Simulation summary

When diffusion of interstitial Br in zinc-blende ZnSe (1- charge state) is calculated with hybrid DFT (HSE06), the energy barrier for three-dimensional migration is 0.30 eV.
We ran DFT (r2SCAN) on P_Se in orthorhombic Cd3HgS3Se (Amm2) (1 of 4 replaced) and found that its a is 4.157 Å, its lattice constant b is 8.411 Å, its c-axis lattice parameter is 11.97 Å, its average distance from the dopant site to its 4 nearest neighbors is 2.502 Å and its change in cell volume per atom is -0.804 %.
When a film with its surfaces parallel to the (100) planes of SrCa2Zn2 (ca. 9 Å thick, in the ordered crystal's own setting, outermost Ca sites occupied by Mg) is calculated with DFT (r2SCAN) (remark: doubtful), the electronic DOS in a window of about ±0.2 eV centered on the Fermi energy is 0.714 states/eV per atom.
When orthorhombic WFeB (Pnma) is calculated with DFT (r2SCAN), the maximum local magnetic moment is 2.00 μB, the magnetization is 0.00 T, the Fermi-level spin polarization magnitude is 0.00 % and the magnetic energy difference ΔE = E_other − E_FM (lowest-energy other order) is -65 meV per magnetic atom. Experiment gives it an ordered moment of 0.8 μB (for Fe, 8 K, neutron powder diffraction).